First-principles data

Formula, Space group, Theory, Result, experiment
U2HgCs2Te6, C2/m, r2SCAN+rVV10, Js 0.098 T, -
In2Ni9V, P4/mmm, DFT-r2SCAN, Js 0.059 T; spin polarization ratio at the Fermi level -69 %, -
Y2ScAgC, P4/mmm, DFT-r2SCAN, Js 0.078 T; spin polarization ratio at the Fermi level -30 %, -
Cu6CaO8, Fm-3m, DFT-r2SCAN, Js 0.12 T; spin polarization ratio at the Fermi level 42 %, -
ordered spinel Mn3MgLi2O8, -, r2SCAN+U, Js 0.77 T, "net moment = 0.643 μB/atom (roughly, at 1.8 K, by magnetisation measurements, on a polycrystal)"
Mn3CrV2, P4/mmm, DFT-r2SCAN, Js 0.15 T; spin polarization ratio at the Fermi level 72 %, -
Co2NiRh3, Cmmm, DFT-r2SCAN, Js 1.21 T; spin polarization ratio at the Fermi level -54 %, -
Bi2Eu4O, I4/mmm, r2SCAN+rVV10, Js 1.61 T; spin polarization ratio at the Fermi level 100 %, -
Ta2WCo9, P4/mmm, DFT-r2SCAN, Js 0.37 T; spin polarization ratio at the Fermi level -86 %, -
CoPt4Zn, P4/mmm, DFT-r2SCAN, Js 0.38 T; spin polarization ratio at the Fermi level -39 %, -
Mn3Cu2O8, C2, r2SCAN+U, Js 0.62 T, -
PuLa3K4O8, R-3m, DFT-r2SCAN, Js 0.20 T, -
Ga6Ni6Sc, Immm, DFT-r2SCAN, Js 0.052 T; spin polarization ratio at the Fermi level 27 %, -
NpNiNaS3, Cmcm, DFT-r2SCAN, Js 0.18 T, -
Ba6As2PTe, P2_1/c, r2SCAN+rVV10, Js 0.027 T; spin polarization ratio at the Fermi level 86 %, -
VS2, P6_3/mmc, r2SCAN+rVV10, Js 0.21 T; spin polarization ratio at the Fermi level -29 %, -
Co7Sn8, P2/m, DFT-r2SCAN, Js 0.28 T; spin polarization ratio at the Fermi level -6 %, -
Tl2Y2PaSe6, C2/m, r2SCAN+rVV10, Js 0.034 T, -
PuCsBr2Cl6, P-1, r2SCAN+U, Js 0.098 T, -
PtRhNi2, P4/mmm, DFT-r2SCAN, Js 0.71 T; spin polarization ratio at the Fermi level -64 %, -
Cr7NiO12, R3c, r2SCAN+U, Js 0.17 T; spin polarization ratio at the Fermi level 23 %, -
Ba2F5, Ibam, DFT-r2SCAN, Js 0.098 T; spin polarization ratio at the Fermi level -100 %, -
ThEuGe2O7, C2, DFT-r2SCAN, Js 0.47 T, -
U3Fe4Ge4, Immm, DFT-r2SCAN, Js 0.14 T; spin polarization ratio at the Fermi level -57 %, -